DFT results

Q: What does r²SCAN give for SrPdCuGe2 (I-4m2)?
A: The Drude plasma energy is 5.5 eV, the ⟨v_F²⟩^(1/2) is 0.68 ×10⁶ m/s, the ħω_ln is 10 meV, the α²F(ω)/ω-weighted RMS phonon energy is 14 meV, the λ⟨ω²⟩ is 120 meV² and the λ-weighted median phonon energy is 8.9 meV.

Task: estimate the r²SCAN+rVV10 result for C22H18CuLu2N2O18 (P-1).
Answer: Curie–Weiss temperature -0.34 K

Q: What does r²SCAN + SOC give for valence-band holes in half-Heusler NbIrGe (F-43m) (remark: The undoped crystal's own electrons and holes change the coefficient by 10 μV/K or more up to 10¹⁹ per cm³ at 900 K, and the second set's often at heavier doping and lower temperature too. Those values hang on the gap, and on giving electrons and holes the same relaxation time. HSE06 gives these bands a gap of 1.27 eV)?
A: The Seebeck coefficient at 300 K and a carrier concentration of 1e+18 cm⁻³ is 622 μV K⁻¹, the Seebeck coefficient at 300 K and a carrier concentration of 1e+19 cm⁻³ is 425 μV K⁻¹, the Seebeck coefficient at 300 K and a carrier concentration of 1e+20 cm⁻³ is 237 μV K⁻¹ and the Seebeck coefficient at 300 K and a carrier concentration of 1e+21 cm⁻³ is 103 μV K⁻¹.

Q: What does r²SCAN give for La2TiPt4Ga3 (P-4m2)?
A: The ⟨V_Bader⟩(La) is 21.3 Å³, the ⟨V_Bader⟩(Ti) is 11.3 Å³, the ⟨V_Bader⟩(Pt) is 24.9 Å³ and the ⟨V_Bader⟩(Ga) is 14.3 Å³.

Task: estimate the HSE06 + SOC result for valence-band holes in SrZrWO6 (P-31c).
Answer: peak relaxation-time-normalized power factor at 300 K 14 ×10¹⁰ W/(m K² s), peak relaxation-time-normalized power factor at 600 K 18 ×10¹⁰ W/(m K² s) and peak relaxation-time-normalized power factor at 900 K 18 ×10¹⁰ W/(m K² s)

Q: What does HSE06 + SOC give for the junction between Hg0.0625Zn0.9375S0.75Se0.25 and ZnS, pseudomorphic on ZnS(001)?
A: The CBM of the second layer relative to the first layer is 0.299 eV, the VBM of the first layer relative to the second layer is 0.384 eV, the theoretical band gap Eg of the first layer is 2.705 eV and the theoretical band gap Eg of the second layer is 3.388 eV.

Task: estimate the r²SCAN result for Ca2Au (Cmce).
Answer: volume 34.0 A^3/atom

Q: What does r²SCAN+rVV10 give for KGaTe2 (Fdd2)?
A: The ρ is 4.26 g/cm3 and the cohesive energy (E_coh) is 3.03 eV per atom.

Task: estimate the LDA result for BiNbO4 (Cmc21).
Answer: theoretical electronic band gap 2.08 eV
As measured, BiNbO4 (Pnna) has a band gap of 3.08 eV (powder, diffuse reflectance).

Task: estimate the HSE result for MgAg2SnSe4 (I-42m) (+0.75% equibiaxial strain in (110)).
Answer: theoretical electronic band gap 1.05 eV

Q: What does r²SCAN with HSE06 band edges give for C on O's site in calcite-type InBO3 (R-3c) (in the growth that favours it most) (remark: further charges may be stable)?
A: The formation energy (EF = Eg/2) is 4.13 eV.

Q: What does r²SCAN with HSE06 band edges give for Nb3Sn on SiGe(001) (remark: this method failed its lab check)?
A: The ΦBn is 0.60 eV and the ΦBp is 0.44 eV.